Simulation summary

| formula | space group | system | theory | remark | result | measured |
|---|---|---|---|---|---|---|
| TlPb7Cl15 | R3m | - | r2SCAN+rVV10 | - | magnetic moment per atom 0.00 μB/atom | - |
| Rb2VO3 | #64 | - | r2SCAN meta-GGA | - | largest atomic spin magnetic moment 0.830 μB | - |
| Mn6P2Se3 | #160 | - | r2SCAN meta-GGA | - | theoretical density 5.20 g cm⁻³; signed distance to the hull of all other phases (positive above) 28 meV atom⁻¹; atomisation energy per atom 3.80 eV atom⁻¹ | - |
| Ba2Mn2Sb2O | P63/mmc | - | r2SCAN+rVV10, averaged at 300 K | - | average hole effective mass 0.92 mₑ | - |
| GaTeI | #58 | - | r2SCAN+D4 | - | theoretical density 5.06 g cm⁻³; signed distance to the hull of all other phases (positive above) -29 meV atom⁻¹ | GaTeI (phase not stated): density = 4.75 g/cm³ |
| Lu3YO6 | R3 | - | HSE06 hybrid DFT | - | calculated smallest direct gap 5.96 eV; theoretical density 8.48 g cm⁻³; signed distance to the hull of all other phases (positive above) 49 meV atom⁻¹ | - |
| CuGa2O4 | #65 | - | r2SCAN meta-GGA | - | E_form -1.32 eV atom⁻¹ | CuGa2O4 (Fd-3m): formation enthalpy = -1228 kJ/mol (298 K) |
| CsNaThTe3 | Cmcm | - | r2SCAN meta-GGA | - | magnetic moment per atom 0.00 μB/atom | - |
| AlB2-type ScB2 | P6/mmm | at 20 GPa | PET-OMAD-S (machine-learned potential) | - | atomic volume 8.9 Å3/atom | ScB2 (P6/mmm) at ambient pressure: volume = 10.08 Å³/atom (diffraction) |
| LuYTa2O8 | C2 | - | r2SCAN meta-GGA | - | magnetic moment per atom 0.00 μB/atom | - |
| CuNi2FeO4 | #65 | - | r2SCAN+U | - | theoretical density 6.56 g cm⁻³; signed distance to the hull of all other phases (positive above) 130 meV atom⁻¹; DOS(EF) 0.04 per eV per atom | - |
| KAgSe | #129 | - | r2SCAN+rVV10 | - | lowest Γ-point optical vibrational wavenumber 45 cm-1; maximum zone-center phonon frequency with LO-TO splitting 172 cm-1 | - |
| CaRu2P2 | #139 | - | DFT (PBEsol) | - | ρλ figure of merit for c-axis transport 13.32 10⁻¹⁶ Ω m² | - |
| beryllium-doped GaP with a dopant concentration of 10^17.5 cm⁻³, grown at 1000 °C with anion share 0.7 and a hydrogen partial pressure of 10^−2 bar | - | - | HSE (33% exact exchange) with charged-cell correction | - | acceptor ionisation energy 0.0392 eV | - |
| Ba2LaTaO6 | Fm-3m | - | r2SCAN, harmonic | - | r2SCAN-calculated lowest optical vibrational frequency at Γ (minus sign for imaginary modes) -141 cm-1; highest Γ-point phonon frequency without LO-TO splitting (r2SCAN) 825 cm-1; r2SCAN frequency of the softest cell-doubling mode (imaginary shown as negative) -122 cm-1; frequency of the most unstable phonon mode from r2SCAN (negative, or 0 if all modes are stable) -141 cm-1; highest phonon frequency calculated with r2SCAN 825 cm-1 | - |
| BaCu2O2 | #21 | - | DFT (PBEsol) | - | theoretical density 5.17 g cm⁻³ | - |
| PdIn | Pm-3m | - | r2SCAN meta-GGA | - | E_form -0.57 eV atom⁻¹ | formation enthalpy = -122.8 kJ/mol (powder, 320 K, liquid-tin solution calorimetry) |
| LuBi2O4I | P4/mmm | - | PET-OMAD-S (machine-learned potential) | without LO-TO splitting | highest phonon wavenumber at q = 0 (without LO–TO splitting) 490 cm-1 | - |
| UOsIrBe2 | #129 | - | the learned potential PET-OMATPES, at its own relaxed structure and not DFT's | - | V0 (MLIP-relaxed structure) 14.85 Å3/atom; formation energy ΔEf with structures relaxed and evaluated by a machine-learned interatomic potential -0.228 eV atom⁻¹; ΔE_MLIP vs. competing phases (all phases MLIP-relaxed) 285 meV atom⁻¹ | - |
| Cs4MnS4 | #2 | compare: mixture | DFT-LDA | - | LDA equilibrium volume 31.38 Å3/atom; formation energy in the local density approximation -0.963 eV atom⁻¹; largest atomic magnetic moment in the local density approximation 3.37 μB | - |
| CuBr | #194 | - | r2SCAN+rVV10 | - | theoretical density 5.59 g cm⁻³; signed distance to the hull of all other phases (positive above) 89 meV atom⁻¹; atomisation energy per atom 3.07 eV atom⁻¹ | CuBr (F-43m): cohesive energy = 2.9 eV per atom; CuBr (zincblende, F-43m): density = 5.169 g/cm³ (single crystal, 300 K, X-ray density) |
| Cd2MgS2Se | #119 | - | DFT (PBEsol) | - | lowest zone-center optical phonon frequency (negative if imaginary) 43.86 cm-1; lattice thermal conductivity (κxx + κyy + κzz)/3 at 300 K 6.602 W/m-K; κL perpendicular to c at 300 K 7.340 W/m-K; isotropic average of the lattice thermal conductivity tensor at 300 K in the absence of isotopic disorder 6.764 W/m-K | - |
| SrZrF6 | #84 | - | r2SCAN meta-GGA | - | magnetic moment per atom 0.00 μB/atom | - |
| antiperovskite Sr3SbN | #221 | - | r2SCAN+rVV10 | - | maximum eigenvalue of the hole effective-mass tensor 0.45 mₑ; splitting between the top two valence bands at the VBM 0.00 eV; minimum interband spacing to the next-higher band over near-edge electron states 0.00 eV; smallest energy separation to the next band among states near the valence band maximum 0.00 eV; limited conduction-band density-of-states mass 0.50 mₑ | - |